Computed values

YMgPd4In2 (space group R-3m) by r²SCAN (remark: metallic, and in good metals electrons carry most of the heat) -> ratio of bulk modulus to shear modulus 3.27, longitudinal elastic wave velocity (vl) 4.27 km s⁻¹, transverse sound velocity 1.99 km s⁻¹, average sound speed v_avg 2.24 km s⁻¹, Debye characteristic temperature 255 K, amorphous limit of the lattice thermal conductivity 0.67 W m⁻¹ K⁻¹
Ir2Sn2SeS (space group Pc), 2 + 2 superlattice by PBEsol -> electron effective mass 2.07 m0
Cd4Te3Se (space group Pmm2), (010) surface, ending in CdSe over CdTe, from the bulk band edges by HSE06 -> E_vac − E_CBM 4.36 eV
SrAu2Te2 (space group P-3m1) by r2SCAN+rVV10 -> number of 5d electrons per gold atom in filled states 9.7, mean energy of the filled gold 5d states measured from the Fermi level -4.63 eV, number of 5s electrons per tellurium atom in filled states 1.9, mean energy of the filled tellurium 5s states measured from the Fermi level -11.96 eV, number of 5p electrons per tellurium atom in filled states 4.8, mean energy of the filled tellurium 5p states measured from the Fermi level -3.31 eV
Ag3PuI2Cl6 (space group C2/m) by r2SCAN+rVV10 -> atomic volume 27.5 Å3/atom
GeAs4Se8 (space group F-43m) by r2SCAN+rVV10 -> pressure coefficient of the highest-frequency mode 5.6 cm-1/GPa, mode Grüneisen parameter of the highest-frequency phonon 0.86, lowest mode gamma of vibrations at 50 cm-1 or higher 0.0, bulk modulus (K) 40 GPa
NbMo2 (space group I4/mmm) by HISS -> computed band gap 0.00 eV
WN(10-10)/triclinic HfZrO4(110) [baddeleyite (110)] by r2SCAN+rVV10 -> d_min (film–substrate) 1.88 Å, interface dipole 1.78 eV
Mn2NbV3O12 (space group C2/m) by r2SCAN+U -> energy above hull (E_hull) 17 meV atom⁻¹, theoretical density 4.32 g/cm^3
VW2Mo (space group F-43m) by PBEsol with spin–orbit coupling -> phonon energy at which the cumulative resistivity at 77 K reaches 50% of its total 21 meV
ZnGe2VO6 (space group P2_1/c) by r²SCAN -> Néel temperature 46 K, mean-field estimate of the ordering temperature 230 K, Weiss temperature -228 K, bandwidth of spin-wave excitations 41 meV, maximum spin-wave velocity 16 km s⁻¹, minimum magnon velocity v_min 4.1 km s⁻¹
Ba3Zn2In (space group P4/mmm) by r²SCAN -> minimum Ba–Zn interatomic distance 3.55 Å, minimum Ba–In interatomic distance 3.65 Å
YGa (space group Cmcm) by r2SCAN+D3 -> formation energy from the elements -0.78 eV atom⁻¹; vs lab value: formation enthalpy -0.74 eV/atom (powder, high-temperature direct synthesis calorimetry)
Cu4MnSi2S7 (space group C2) by r2SCAN and PBEsol+U (remark: signs depend on the cell's orientation) -> piezoelectric modulus d34 -2.2 pC/N, piezoelectric modulus d36 -1.1 pC/N
NbVMo2 (space group Fm-3m) by r²SCAN -> bare conduction-electron plasma energy Ep 7.74 eV, first (lowest) plasmon energy 11.14 eV, plasmonic quality factor −ε1/ε2 at 633 nm 0.01, fraction of incident sunlight absorbed by an opaque specimen 32 %, VLT (10 nm film) 14 %, mean ε2 over 800–2500 nm (interband only, no Drude term) 38
Sr2NiGe3 (space group Fmmm) by r²SCAN -> minimum anti-site pair energy 0.40 eV
cubic yttrium(III) oxide, Zr-vacancy pair (Zr(Y)–V(Y)) by PBE0 (remark: the host may rearrange around Zr_Y–v_Y(+2); the host may rearrange around v_Y(+1)) -> pair binding energy (Zr(Y)^{•} + V(Y)^{•} ⇌ (Zr(Y)–V(Y))^{••}, energy released on pairing) 0.12 eV
In12Ga7Sn (space group R-3) by r²SCAN -> atomic volume 24.1 Å3/atom
AuSeO3 (space group P-1) by the Bethe-Salpeter equation (on r2SCAN's bands, from G0W0's gap) -> computed excitation energy of the lowest bright exciton (using the G0W0 quasiparticle gap) 2.91 eV
Mg2TiTa2N6 (space group C2/m) by r²SCAN -> elastic stiffness C46 -14.0 GPa
Y3Ag3Al8 (space group Immm) by r²SCAN -> hyperbolic spectral bandwidth Δ(ħω) 0.00 eV, mean ε2 over 800–2500 nm (interband only, no Drude term) 42
perovskite strontium tantalum oxynitride (space group I4/mcm), (110) surface plane, top layer Sr2O2, then O and, on the other side, top layer O, then Ta2N2 by r²SCAN -> mean specific surface energy 1.46 J/m², ESS − EV (filled surface states) 0.73 eV, lowest empty surface level below the bottom of the conduction band 0.27 eV, average of the principal surface stresses (mean of both faces, tension positive) 1.8 N/m
AgIn2SbTe2 (space group I-4m2) by r2SCAN+rVV10 -> phonon band centre 107 cm⁻¹, Debye temperature from the mean lattice vibrational frequency 205 K, largest frequency gap in the phonon band structure 0 cm⁻¹, zero-point energy 19.8 meV atom⁻¹, mass-specific isochoric heat capacity at 298 K 0.204 J/g·K
CuCrF6 (space group R-3) by HSE06 -> computed band gap 1.73 eV
Zr2PtS6 (space group P-31m), +2% biaxial strain in the (0001) plane, other dimensions held by PET-MAD-S 1.6+D3(BJ) (machine-learned potential) -> strain energy 7.652 meV atom⁻¹, direction-averaged in-plane stress σip (positive for tension) 2.700 GPa
La2WO6 (space group Pmn2_1), vacancy on the O sublattice (V(O)), site 2a at 0 0.01 0.54 by r2SCAN with HSE06 band edges (remark: further charges may be stable) -> (+2/+1) level relative to the valence band maximum 3.25 eV, (+2/+1) level's depth below the conduction band minimum 1.09 eV
Ca3CoScO6 (space group R-3c) by r2SCAN+U -> ε(0) 13.7
matlockite-type barium hydride bromide, holes in the valence band by HSE06 with spin–orbit coupling -> S (600 K, doping 1e+18 cm⁻³) 616 μV/K, S (600 K, doping 1e+19 cm⁻³) 418 μV/K, S (600 K, doping 1e+20 cm⁻³) 229 μV/K, S (600 K, doping 1e+21 cm⁻³) 93 μV/K
Na2HfGeTe4 (space group P2/m) by r2SCAN+rVV10 -> minimum Hf–Te interatomic distance 2.87 Å, minimum Ge–Te interatomic distance 2.94 Å, minimum Na–Te interatomic distance 3.16 Å
CoRh4Al5 (space group P4/m) by MACE-MPA-0 (machine-learned potential) -> lowest Γ-point phonon frequency excluding acoustic modes (imaginary reported as negative) 123.9 cm⁻¹
MnFeNiAl (space group F-43m) by r²SCAN -> bare conduction-electron plasma energy Ep 2.67 eV, first (lowest) plasmon energy 16.66 eV, fraction of incident sunlight absorbed by an opaque specimen 45 %, VLT (10 nm film) 20 %, mean ε2 over 800–2500 nm (interband only, no Drude term) 31
VSn (space group P2_13) by r2SCAN+SOC -> N(E) within ~0.2 eV of EF 0.647 states/eV per atom